Computed values

crystal  space group  case  experiment  functional  remark  result
a-Ta0.55Al0.25La0.13Si0.07O2.085  -  -  -  r2SCAN+rVV10  a learned potential made the glass  vibrational entropy S_vib at 300 K 2.30 k_B per atom; ZPE 76.1 meV/atom
monoclinic AgLaGeTe3  P2_1/m, No. 11  -  -  r2SCAN+rVV10  -  isochoric heat capacity CV at T = 50 K 84.6 J/(mol K); isochoric heat capacity CV at T = 100 K 127.2 J/(mol K); isochoric heat capacity CV at T = 200 K 143.4 J/(mol K); isochoric heat capacity CV at T = 298 K 147.0 J/(mol K); isochoric heat capacity CV at T = 600 K 148.8 J/(mol K); isochoric heat capacity CV at T = 1000 K 149.4 J/(mol K)
orthorhombic Be2AsN3  Cmc2_1, No. 36  -  -  r2SCAN meta-GGA  -  min. optical phonon freq. at Γ (imag. as negative) 220.2 1/cm; orientation-averaged linear thermal expansion coefficient αL(300 K) 4.227 10⁻⁶/K; thermodynamic Grüneisen parameter γth at 300 K 0.964; isobaric heat capacity Cp at T = 300 K 83.34 J/(mol K); 298.15 K entropy 51.738 J/(mol K)
scheelite WSrO4  -  -  linear thermal expansion coefficient = 8.61 10⁻⁶/K (in the basal plane, 303.15 to 773.15 K, dilatometry along a), heat capacity = 31.413 cal/(mol K) (298 K), standard entropy = 138 J/(mol K) (tetragonal)  r2SCAN meta-GGA  -  orientation-averaged linear thermal expansion coefficient αL(300 K) 11.41 10⁻⁶/K; thermodynamic Grüneisen parameter γth at 300 K 1.167; isobaric heat capacity Cp at T = 300 K 115.74 J/(mol K); 298.15 K entropy 138.18 J/(mol K)
monoclinic Cu2Ni  C2/m, No. 12  P = 16 GPa  -  PBEsol+DMFT  -  Sommerfeld coefficient 5.592 mJ/(mol K²)
hexagonal FeHfSb  P6_3mc, No. 186  -  -  PBEsol+DMFT  -  Sommerfeld coefficient 13.809 mJ/(mol K²)
orthorhombic MoCa3N4  Pmn2_1, No. 31  -  -  r2SCAN meta-GGA  -  isochoric heat capacity CV at T = 50 K 20.0 J/(mol K); isochoric heat capacity CV at T = 100 K 62.4 J/(mol K); isochoric heat capacity CV at T = 200 K 121.6 J/(mol K); isochoric heat capacity CV at T = 298 K 152.0 J/(mol K); isochoric heat capacity CV at T = 600 K 184.0 J/(mol K); isochoric heat capacity CV at T = 1000 K 193.6 J/(mol K)
AgMn2Cl6  P-31m  -  -  r2SCAN+U  -  formation energy relative to the convex hull 13 meV/atom; DOS(EF) 0.50 per eV per atom; bare electronic specific heat coefficient γ 10.62 mJ/(mol K²); density 3.53 g/cm³
monoclinic Zn7Au2Pd2  C2/m, No. 12  -  -  r2SCAN meta-GGA  -  formation energy relative to the convex hull 94 meV/atom; atomization energy per atom 2.55 eV per atom; DOS(EF) 0.26 per eV per atom; bare electronic specific heat coefficient γ 6.7 mJ/(mol K²); density 10.34 g/cm³; SOC-corrected formation energy -0.252 eV per atom
La8Si5Sb  I-4  -  -  r2SCAN meta-GGA  -  formation energy relative to the convex hull 4 meV/atom; atomization energy per atom 4.95 eV per atom; DOS(EF) 0.71 per eV per atom; bare electronic specific heat coefficient γ 23.5 mJ/(mol K²); density 5.47 g/cm³; SOC-corrected formation energy -0.859 eV per atom
Ag3ReI2Br6  C2/m  -  -  r2SCAN+rVV10  -  formation energy relative to the convex hull 18 meV/atom; atomization energy per atom 2.79 eV per atom; DOS(EF) 0.37 per eV per atom; bare electronic specific heat coefficient γ 10.6 mJ/(mol K²); density 6.04 g/cm³; SOC-corrected formation energy -0.340 eV per atom
wakefieldite (VYO4)  -  -  linear thermal expansion coefficient = 7.3 10⁻⁶/K, heat capacity = 104 J/(mol K) (single crystal, 300 K)  r2SCAN meta-GGA  -  orientation-averaged linear thermal expansion coefficient αL(300 K) 3.834 10⁻⁶/K; thermodynamic Grüneisen parameter γth at 300 K 0.691; isobaric heat capacity Cp at T = 300 K 110.76 J/(mol K); 298.15 K entropy 113.04 J/(mol K)